First-principles data

YPd2Ge2 (P4/nmm) by r2SCAN -> E above hull 36 meV per atom, cohesive energy E<sub>c</sub> 4.82 eV atom⁻¹, density of states at the Fermi level 0.48 per eV per atom, γ<sub>band</sub> 5.65 mJ/(mol K²), mass density 8.11 g/cm^3
cubic Cu2 N1 Ta3 (P4<sub>1</sub>32) by r2SCAN -> E above hull 62 meV per atom, cohesive energy E<sub>c</sub> 6.56 eV atom⁻¹, density of states at the Fermi level 0.62 per eV per atom, γ<sub>band</sub> 8.76 mJ/(mol K²), mass density 14.01 g/cm^3, formation energy E<sub>f</sub> calculated with spin–orbit coupling (SOC) -0.485 eV atom⁻¹
GdY15O24 (C2) by r2SCAN -> S<sub>vib</sub> at 50 K 36 J/(mol K), S<sub>vib</sub> at 100 K 168 J/(mol K), S<sub>vib</sub> at 200 K 504 J/(mol K), S<sub>vib</sub> at 298 K 796 J/(mol K), S<sub>vib</sub> at 600 K 1416 J/(mol K), S<sub>vib</sub> at 1000 K 1908 J/(mol K)
Ba3ScRu2O9 (P-3m1) by r2SCAN -> E above hull 6 meV per atom, cohesive energy E<sub>c</sub> 5.74 eV atom⁻¹, density of states at the Fermi level 0.18 per eV per atom, γ<sub>band</sub> 6.3 mJ/(mol K²), mass density 6.69 g/cm^3
monoclinic Ca1 O4 S1 (P2<sub>1</sub>/c) by a learned potential, harmonic, on a structure that the potential relaxed and DFT didn't -> upper edge divided by lower edge of the lowest-frequency gap in the phonon spectrum computed with a machine-learning force field (1 without a gap) 1.27, zero-point vibrational energy (ZPVE) from a machine-learning interatomic potential 93.1 meV per atom, harmonic lattice entropy at 298 K from ML force field phonons 107.4 J/(mol K); vs observed: Ca1 O4 S1 (Cmcm): standard entropy = 106.5 J/(mol K) (298.15 K, evaluated compilation)
PtTi3Te6 (R-3) by r2SCAN -> E above hull 104 meV per atom, cohesive energy E<sub>c</sub> 4.04 eV atom⁻¹, density of states at the Fermi level 0.49 per eV per atom, γ<sub>band</sub> 11.5 mJ/(mol K²), mass density 7.31 g/cm^3, formation energy E<sub>f</sub> calculated with spin–orbit coupling (SOC) -0.687 eV atom⁻¹
tetragonal Cu1 K1 Te2 (P4/nmm) by r2SCAN+rVV10, harmonic, at constant volume -> harmonic vibrational heat capacity at 298 K calculated with r2SCAN 97.6 J/(mol K)
rhombohedral Hf1 S2 (R-3m) by r2SCAN+rVV10 -> equilibrium volume at room temperature 23.12 A^3/atom, mass density at room temperature 5.81 g/cm^3, static bulk modulus 28 GPa, bulk modulus K at T = 0 K 27 GPa, bulk modulus K at room temperature 25 GPa, heat capacity C<sub>p</sub> at room temperature 67.8 J/(mol K); vs observed: Hf1 S2 (P-3m1): density = 6.03 g/cm³, bulk modulus = 31.9 GPa
TlIO4 (I41/a) by r2SCAN -> isochoric heat capacity C<sub>V</sub> at T = 50 K 51.6 J/(mol K), isochoric heat capacity C<sub>V</sub> at T = 100 K 78.6 J/(mol K), isochoric heat capacity C<sub>V</sub> at T = 200 K 105.6 J/(mol K), isochoric heat capacity C<sub>V</sub> at T = 298 K 120.0 J/(mol K), isochoric heat capacity C<sub>V</sub> at T = 600 K 139.2 J/(mol K), isochoric heat capacity C<sub>V</sub> at T = 1000 K 145.2 J/(mol K)
LiNdP4N8 (Pnma) by r2SCAN -> isochoric heat capacity C<sub>V</sub> at T = 50 K 18 J/(mol K), isochoric heat capacity C<sub>V</sub> at T = 100 K 57 J/(mol K), isochoric heat capacity C<sub>V</sub> at T = 200 K 137 J/(mol K), isochoric heat capacity C<sub>V</sub> at T = 298 K 199 J/(mol K), isochoric heat capacity C<sub>V</sub> at T = 600 K 290 J/(mol K), isochoric heat capacity C<sub>V</sub> at T = 1000 K 325 J/(mol K)
orthorhombic As3 Sc4 Te1 (Cmmm) by r2SCAN -> E above hull 36 meV per atom, cohesive energy E<sub>c</sub> 4.92 eV atom⁻¹, density of states at the Fermi level 0.27 per eV per atom, γ<sub>band</sub> 5.04 mJ/(mol K²), mass density 5.10 g/cm^3, formation energy E<sub>f</sub> calculated with spin–orbit coupling (SOC) -1.542 eV atom⁻¹
Al8SbAs7 (F-43m) by r2SCAN -> S<sub>vib</sub> at 50 K 40 J/(mol K), S<sub>vib</sub> at 100 K 131 J/(mol K), S<sub>vib</sub> at 200 K 306 J/(mol K), S<sub>vib</sub> at 298 K 438 J/(mol K), S<sub>vib</sub> at 600 K 699 J/(mol K), S<sub>vib</sub> at 1000 K 899 J/(mol K)
tetragonal In2 Ti1 Zn1 (P4/mmm) by r2SCAN -> E above hull 51 meV per atom, cohesive energy E<sub>c</sub> 2.91 eV atom⁻¹, density of states at the Fermi level 0.32 per eV per atom, γ<sub>band</sub> 3.04 mJ/(mol K²), mass density 7.68 g/cm^3
tetragonal Pt9 Sb1 Sc2 (P4/mmm) by r2SCAN -> E above hull 37 meV per atom, cohesive energy E<sub>c</sub> 5.96 eV atom⁻¹, density of states at the Fermi level 0.50 per eV per atom, γ<sub>band</sub> 14.0 mJ/(mol K²), mass density 16.99 g/cm^3, formation energy E<sub>f</sub> calculated with spin–orbit coupling (SOC) -0.780 eV atom⁻¹
orthorhombic Al1 Cu6 Ti5 (Immm) by PBEsol+DMFT -> Sommerfeld coefficient 68.48 mJ/(mol K²)
orthorhombic Ca1 Ga2 S2 Se2 (Cccm) by r2SCAN -> isochoric heat capacity C<sub>V</sub> at T = 50 K 52.5 J/(mol K), isochoric heat capacity C<sub>V</sub> at T = 100 K 105.7 J/(mol K), isochoric heat capacity C<sub>V</sub> at T = 200 K 148.4 J/(mol K), isochoric heat capacity C<sub>V</sub> at T = 298 K 161.7 J/(mol K), isochoric heat capacity C<sub>V</sub> at T = 600 K 171.5 J/(mol K), isochoric heat capacity C<sub>V</sub> at T = 1000 K 173.6 J/(mol K)
Ti2S (P63/mmc), on the lattice of Hf2S by PBEsol+DMFT -> Sommerfeld coefficient 7.539 mJ/(mol K²)
Hf4NbPd3 (P4/mmm) by r2SCAN -> E above hull 82 meV per atom, cohesive energy E<sub>c</sub> 5.98 eV atom⁻¹, density of states at the Fermi level 0.98 per eV per atom, γ<sub>band</sub> 18.56 mJ/(mol K²), mass density 12.62 g/cm^3, formation energy E<sub>f</sub> calculated with spin–orbit coupling (SOC) -0.460 eV atom⁻¹
orthorhombic Ru4 Si3 (Pnma) by r2SCAN -> isochoric heat capacity C<sub>V</sub> at T = 50 K 25.2 J/(mol K), isochoric heat capacity C<sub>V</sub> at T = 100 K 78.4 J/(mol K), isochoric heat capacity C<sub>V</sub> at T = 200 K 135.1 J/(mol K), isochoric heat capacity C<sub>V</sub> at T = 298 K 154.7 J/(mol K), isochoric heat capacity C<sub>V</sub> at T = 600 K 169.4 J/(mol K), isochoric heat capacity C<sub>V</sub> at T = 1000 K 172.9 J/(mol K)
MgIr5Al4 (P4/mmm) by r2SCAN -> E above hull 16 meV per atom, cohesive energy E<sub>c</sub> 6.13 eV atom⁻¹, density of states at the Fermi level 0.12 per eV per atom, γ<sub>band</sub> 2.9 mJ/(mol K²), mass density 13.32 g/cm^3, formation energy E<sub>f</sub> calculated with spin–orbit coupling (SOC) -0.932 eV atom⁻¹
orthorhombic Co2 Ir1 Nb1 (Amm2), -2% axial strain in the [010] direction by PBEsol+DMFT -> Sommerfeld coefficient 10.608 mJ/(mol K²)
tetragonal Ni5 Se2 Sn1 (I4/mmm), two-dimensional structure, N = 2 layers by PBEsol+DMFT -> Sommerfeld coefficient 15.648 mJ/(mol K²)
Ti3TaIr2 (Cmmm) by PBEsol+DMFT -> Sommerfeld coefficient 8.070 mJ/(mol K²)
hexagonal Ga3 La1 Rh2 (P6/mmm) by r2SCAN -> E above hull 80 meV per atom, cohesive energy E<sub>c</sub> 4.65 eV atom⁻¹, density of states at the Fermi level 0.82 per eV per atom, γ<sub>band</sub> 11.58 mJ/(mol K²), mass density 8.57 g/cm^3